Calculated properties

Compound, Symmetry, Theory, Mean atomic volume at T = 300 K from the PBEsol functional with lattice vibrations [A^3/atom], experimental value
hexagonal CuLaO₂, "P6₃/mmc, hexagonal", "PBEsol, at 300 K with vibrations", 17.78, CuLaO2 (R-3m): volume = 18.10 Å³/atom (diffraction)